DFT results

We ran r²SCAN + spin-orbit coupling on CoPd3Pt4 (I4/mmm) and found that its spin magnetisation is 0.49 T.

When trigonal ordered Hf0.5Ti0.5Fe2 (P-3m1) is calculated with r²SCAN + spin-orbit coupling, the spin magnetisation is 0.99 T.

When monoclinic Cu2 Fe1 Pd2 (C2/m) is calculated with r²SCAN + spin-orbit coupling, the spin magnetisation is 0.65 T.

We ran r²SCAN + spin-orbit coupling on quaternary Heusler MnFeCoSi and found that its spin magnetisation is 1.64 T. In experiments on it, the saturation moment per atom is 1.025 μB (5 K, SQUID magnetometry).

We ran r²SCAN + spin-orbit coupling on tetragonal Mn5 Mo1 V4 (P4/mmm) and found that its spin magnetisation is 0.21 T.

We ran r²SCAN + spin-orbit coupling on orthorhombic B5 Fe12 Si1 (Immm) and found that its spin magnetisation is 1.82 T.

We ran r²SCAN + spin-orbit coupling on tetragonal As2 Bi2 Mn1 Pd7 (I4/mmm) and found that its spin magnetisation is 0.22 T.

When tetragonal Fe1 Ni2 Rh5 (I4/mmm) is calculated with r²SCAN + spin-orbit coupling, the spin magnetisation is 0.79 T.

When cubic Co1 Fe1 Si1 V1 (F-43m) is calculated with r²SCAN + spin-orbit coupling, the spin magnetisation is 0.52 T. Experiment gives Co1 Fe1 Si1 V1 (alloy, Fm-3m) a saturation moment per atom of 0.525 μB (film, 10 K, saturation magnetisation).

We ran r²SCAN + spin-orbit coupling on orthorhombic Co6 Hf5 Zr1 (Immm) and found that its spin magnetisation is 0.35 T.

We ran r²SCAN + spin-orbit coupling on tetragonal Co1 Zn3 (I4/mmm) and found that its spin magnetisation is 0.24 T.

When NbMnSi (Pnma) is calculated with r²SCAN + spin-orbit coupling, the spin magnetisation is 0.58 T.

We ran r²SCAN + spin-orbit coupling on MoMn2Co (Fm-3m) and found that its spin magnetisation is 1.20 T.

We ran r²SCAN + spin-orbit coupling on monoclinic Te4 Ti2 Zr1 (C2/m) and found that its spin magnetisation is 0.10 T.

We ran r²SCAN + spin-orbit coupling on orthorhombic Ce1 Mn1 O4 Rb1 (Imma) and found that its spin magnetisation is 0.42 T.

We ran r²SCAN + spin-orbit coupling on MgMn3Fe3P4 (P-6m2) and found that its spin magnetisation is 0.95 T.

We ran r²SCAN + spin-orbit coupling on hexagonal Co1 Ni5 (P-6m2) and found that its spin magnetisation is 0.99 T.

We ran r²SCAN + spin-orbit coupling on tetragonal ordered Hf0.5Ti0.5Mn (P4/mmm) and found that its spin magnetisation is 0.67 T.

When tetragonal Ga1 Mn3 Pd12 (P4/mmm) is calculated with r²SCAN + spin-orbit coupling, the spin magnetisation is 0.73 T.

When orthorhombic Ni2 Pd6 Zn1 (Fmmm) is calculated with r²SCAN + spin-orbit coupling, the spin magnetisation is 0.30 T.

When Co2Al (Cmmm) is calculated with r²SCAN + spin-orbit coupling, the spin magnetisation is 0.95 T.

When Hf3Fe2In3 (P-62m) is calculated with r²SCAN + spin-orbit coupling, the spin magnetisation is 0.19 T.

We ran r²SCAN + spin-orbit coupling on Mn2Co2NiRhAl2 (P-4m2) and found that its spin magnetisation is 1.10 T.

We ran r²SCAN + spin-orbit coupling on tetragonal Co2 Pd1 Y3 (P4/mmm) and found that its spin magnetisation is 0.11 T.